First-principles data

## TaVN (P4/nmm, #129)
DFT (PBEsol) results
average DOS within approximately ±0.2 eV of the Fermi level: 0.428 states/eV per atom
polycrystalline shear modulus in the Voigt-Reuss-Hill approximation: 166.4 GPa
Young's modulus E in the Hill approximation: 421.6 GPa
elastic stiffness coefficient c11: 538.9 GPa
elastic stiffness coefficient c12: 239.9 GPa
elastic stiffness coefficient c13: 167.6 GPa

## infinite-layer CaCuO2, at 5 GPa
PET-OMAD-S (machine-learned potential) results
lowest zone-centre optic mode frequency (negative when imaginary): 145.4 1/cm

## 1T-FeCl2
rev-vdW-DF2 results
unit cell dimension a: 3.472 angstrom
unit-cell parameter c: 5.819 angstrom
density: 3.464 g/cm3
mean nearest-neighbour (NN) spacing: 2.449 angstrom
mean spacing of neighbouring layers: 5.819 angstrom
experimental value: FeCl2 (CdCl2 type, R-3m): density 3.16 g/cm³ (artificial material)

## MgZn2O3 (P6_3mc, #186), at 3 GPa
rSCAN results
calculated lowest direct bandgap: 1.941 eV
experimental value: MgZn2O3 (alloy, P63mc): band gap 3.99 eV (film, optical transmission)

## NaGaSi2O6 (P-4, #81)
DFT (r2SCAN) results
density: 2.81 g/cm3
decomposition energy ΔEd (compound minus competing phases): 81 meV atom⁻¹
cohesive energy: 5.64 eV atom⁻¹

## NaBO2 (P6_3/m, #176)
hybrid DFT (HSE06) results
calculated Eg^dir: 5.68 eV

## SmInSe2 (R-3m, #166), temperature: 300, carriers: holes, doping: 19
AMSET in r²SCAN with spin-orbit coupling results
p-type Seebeck coefficient S (10¹⁹ cm⁻³, 300 K, AMSET): 132 μV/K

## PtAl3 (P-6m2, #187)
PET-OMAD-S (machine-learned potential) results
elastic stiffness coefficient c44: 35.35 GPa
Poisson's ratio (Voigt–Reuss–Hill average): 0.386
longitudinal wave velocity of the polycrystalline aggregate: 4.364 km/s
polycrystalline shear wave velocity: 1.884 km/s
Debye characteristic temperature from elastic data: 253.8 K

## cubic perovskite SrNbO3 (Pm-3m)
DFT (r2SCAN) results
volume: 13.2 Å³ per atom
experimental value: SrNbO3 (Pnma): volume 13.07 Å³/atom (diffraction)

## alpha-Cs2MoO4
DFT (r2SCAN) results
volume: 23.2 Å³ per atom
experimental value: volume 23.15 Å³/atom (diffraction)

## CsNbSe2 (P63/mmc)
DFT (r2SCAN) results
net spin moment: 0.00 Bohr magnetons per atom

## Hf2TaC3 (P-3m1, #164)
DFT (r2SCAN) results
average DOS within approximately ±0.2 eV of the Fermi level: 0.213 states/eV per atom
polycrystalline shear modulus in the Voigt-Reuss-Hill approximation: 217.4 GPa
Young's modulus E in the Hill approximation: 516.9 GPa
elastic stiffness coefficient c11: 561.2 GPa
elastic stiffness coefficient c12: 129.7 GPa
elastic stiffness coefficient c13: 139.7 GPa

## delafossite YCuO2 (R-3m)
DFT (PBE) results
remark: doubtful
directionally averaged hole effective mass (harmonic mean): 1.725 m_e

## CuInSnSe4 (I-4, #82)
r²SCAN+rVV10 results
density: 5.58 g/cm3
decomposition energy ΔEd (compound minus competing phases): 12 meV atom⁻¹
cohesive energy: 3.49 eV atom⁻¹
experimental value: CuInSnSe4 (tetragonal): density 5.58 g/cm³ (calculated from X-ray cell)

## MnWO4 (I4_1/a, #88)
r²SCAN+U results
volume: 11.6 Å³ per atom
experimental value: MnWO4 (P2/c): volume 11.58 Å³/atom (diffraction)

## RbO3F (R3m, #160)
WC results
lowest zone-centre optic mode frequency (negative when imaginary): -169.5 1/cm

## NbRuSi (F-43m, #216)
DFT (LDA) results
calculated VBM–CBM gap: 0.00 eV
experimental value: NbRuSi (TiFeSi type, oI36, Ima2): band gap 0 eV (a metal, no gap)

## Ca2TaWN4 (P-6m2, #187)
PBEsol with the coupling to phonons results
electronic specific heat coefficient γ: 7.29 mJ/(mol K²)

## C14 YOs2 (P6_3/mmc, #194)
DFT (PBE) results
bulk modulus: 211 GPa

## Nb, at 20 GPa
DFT (PBEsol) results
average DOS within approximately ±0.2 eV of the Fermi level: 1.325 states/eV per atom
mean Fermi velocity ⟨vF⟩: 6.259 10⁵ m/s
direction-averaged Drude plasma frequency: 10.30 eV
ρ0λ averaged over transport directions: 3.550 10⁻¹⁶ Ω m²
experimental value: Nb (Im-3m) at ambient pressure: plasma energy 7.21 eV (from infrared Drude fit, optical), product of resistivity and mean free path 3.72 10⁻¹⁶ Ω m² (the material constant of Mayadas et al.)

## Hg2UO4 (R-3m, #166)
r²SCAN+rVV10 results
net spin moment: 0.00 Bohr magnetons per atom

## GaNbC2 (P6_3mc, #186)
DFT (PBEsol) results
formation energy from the elements: 0.37 eV atom⁻¹

## NiCu (P4/nmm), (001) surface, 21.1 Å film
DFT (PBE) results
remark: doubtful: it includes the strain energy of another functional's geometry
surface formation energy: 1.50 J m-2

## Cr2O3 (Pn-3m)
r²SCAN+U results
density: 4.98 g/cm3
decomposition energy ΔEd (compound minus competing phases): 459 meV atom⁻¹
experimental value: Cr2O3 (R-3c): density 5.21 g/cm³ (specific gravity)